First-principles data

When BrCsF6 (#166) (cell parameters taken from CsClF6) is calculated with PBEsol, the static ε_r is 6.4.
When HfO8Zr3 (#25) (+4.5% shear deformation between [100] and [010]) is calculated with PBEsol, the static ε_r is 56.1.
We ran r²SCAN on NaClO3 (P213) and found that its static ε_r is 5.1. Experiment gives NaClO3 (P213) a static permittivity of 5.76 (301 K, at 1 kHz, constant stress).
When CuMgP2Y (#156) is calculated with r²SCAN, the static ε_r is 20.8.
When Cl4OW (#79) is calculated with r²SCAN and r²SCAN+rVV10, the static ε_r is 6.0.
We ran r²SCAN on Al2GaInN5Sc (#8) and found that its static ε_r is 10.3.
When NaNd2O6Os (#14) is calculated with r²SCAN and HSE06, the static ε_r is 16.1.
We ran PBE on FeO3Tb (#62) and found that its static ε_r is 53.2. Experiment gives it a static permittivity of 20.5 (orthorhombic perovskite, single crystal, along a, 300 K, infrared reflectivity fit).
We ran HSE06 on Pr3Re2O9 (P-1) and found that its static ε_r is 24.4.
We ran PBEsol on AsCa3I2MgP (#6) and found that its static ε_r is 12.6.
When KMo2NaO4 (#12) is calculated with PBEsol+U, the static ε_r is 9.6.
We ran r²SCAN on monoclinic AlNbO4 (#12) (uniaxial [010] strain of +3%, laterally clamped) and found that its static ε_r is 15.1. Experiment gives unstrained AlNbO4 (C2/m) a static permittivity of 12 (ceramic, at microwave frequency).
When Ag2CaTe2 (#164) is calculated with PBEsol (remark: doubtful), the static ε_r is 15.4.
We ran PBEsol on shcherbinaite (O5V2) (remark: doubtful: two programs disagree under PBEsol) and found that its static ε_r is 17.3. Experiment gives O5V2 (Pmmn) a static permittivity of 13.8.
When Al2EuSe4 (#66) is calculated with r²SCAN+rVV10 and HSE06, the static ε_r is 8.9.
We ran r²SCAN+U and HSE06 on CoO6RhSr (#1) and found that its static ε_r is 18.3.
We ran PBEsol on LuHOSe (P21/m) and found that its static ε_r is 14.0.
When rock salt MgSe (#225) is calculated with r²SCAN, the static ε_r is 17.2.
When Cd2HfSnO6 (R3) (+3% biaxial strain in the (0001) plane, other dimensions held) is calculated with PBEsol, the static ε_r is 26.5.
We ran r²SCAN on SeZn (#160) and found that its static ε_r is 9.3. Experimentally, SeZn (cubic, F-43m) has a static permittivity of 9 (293 K).
We ran r²SCAN on Ba2MoO5 (#19) and found that its static ε_r is 23.7.
We ran r²SCAN on GeIn4S4 (#205) and found that its static ε_r is 11.6.
We ran r²SCAN on KAgTl2O2 (Cm) (on the lattice of KNaTl2O2) and found that its static ε_r is 13.9.
We ran r²SCAN on AgCdCuS4Si (#82) and found that its static ε_r is 9.5.
When AsIn2LiTe2 (#119) is calculated with r²SCAN+D4 (remark: doubtful), the static ε_r is 10.9.
We ran r²SCAN and HSE06 on Sr4CuZnW2O12 (P4/m) and found that its static ε_r is 27.7.
We ran r²SCAN on Ag3S8Sc3Zr (#166) and found that its static ε_r is 28.2.
When O6Pb4Ti (#9) is calculated with r²SCAN, the static ε_r is 22.6.
When Rb2AgRhF6 (Fm-3m) is calculated with PBEsol (remark: doubtful), the static ε_r is 8.9.
We ran r²SCAN and r²SCAN+rVV10 on AsCaLaTe (#160) and found that its static ε_r is 17.4.
When GeO10Si3Sr2 (#2) (cell parameters taken from Ca2Si3GeO10) is calculated with PBEsol, the static ε_r is 10.0.
When Ba3In2O6 (#139) (uniaxial [110] strain of +2%, laterally clamped) is calculated with PBEsol, the static ε_r is 35.1.